Simulation summary

Compound  Space group  Case  Method  V/N [Å³/atom]  lab value
Cu3Y4Sb8  I-42m  -  r²SCAN  24.0  -
Na3Sc3PuS8  R-3m  -  r²SCAN  22.0  -
Mn2CoS4  C2/m  -  r²SCAN  16.4  -
Pt2ThLi2  R-3m  -  r²SCAN  18.4  -
PtAl  P4/mmm  -  r2SCAN-L  14.6  -
CaAgIn6  Cmmm  -  r²SCAN  25.2  -
OsTl2O5  P63/m  -  GGA-PBEsol  16.7  -
Mg4PdGa  C2/c  -  r²SCAN  20.3  -
Pb2As3O6Br  P21/m  -  r²SCAN  19.2  -
MoV4  R-3m  at p = 16 GPa  HSE  12.6  -
SnCdAg2STe3  Cm  -  N12  30.8  -
InRhHo4  F-43m  -  r²SCAN  25.7  -
BeZnS2  Pmc21  -  GGA-PBEsol  16.6  -
Ga2AsSb  P3m1  +2.4% uniaxial strain parallel to [11-20]  MACE-MPA-0 (machine-learned potential)  27.1  -
Ag2PdNiO4  P2/m  (001) plane strained biaxially by +2%  BEEF-vdW  13.6  -
Ti2CuSbO6  P31m  -  r²SCAN  14.1  -
InPd4Ca2Si3  P-4m2  -  r²SCAN  18.5  -
Ga4Sc5  C2/m  -  r²SCAN  20.4  -
GaCoMg  I4mm  -  DFT-LDA  13.7  -
NaZnAs  P4/nmm  -  PET-OMat-S (machine-learned potential)  21.0  -
Ni6Sc4SiGe  P-3m1  -0.8% uniaxial strain parallel to [11-20]  MACE-MPA-0 (machine-learned potential)  14.0  -
orthorhombic PtSi  -  (100) plane strained biaxially by -1.5%  SevenNet-l3i5 (machine-learned potential)  15.2  unstrained PtSi (Pnma): volume 14.79 Å³/atom (diffraction)
CdCN2  R-3m  -  rev-vdW-DF2  13.5  volume 13.10 Å³/atom (diffraction)
Sc35GaSb18P18  P3m1  no spin  r²SCAN  22.0  -
Y2Zn2In  P4/mbm  -  r²SCAN  22.7  -
MoSi14PN32  P1  -  r²SCAN  7.5  -
rock-salt ScSe  Fm-3m  -  HSE12s  20.0  volume 20.09 Å³/atom (diffraction)
Ge2SSe2Te  P3m1  -  r2SCAN+rVV10  23.4  -
TcRb3H8  I-42m  -  r²SCAN  14.8  -
SnCu2Se2Br2  R-3m  -  r²SCAN  25.0  -
Al2CoMn  P4/mmm  -  PET-OMat-S (machine-learned potential)  12.2  -
Y4Pd3Ga  Pmm2  -  r²SCAN  22.7  -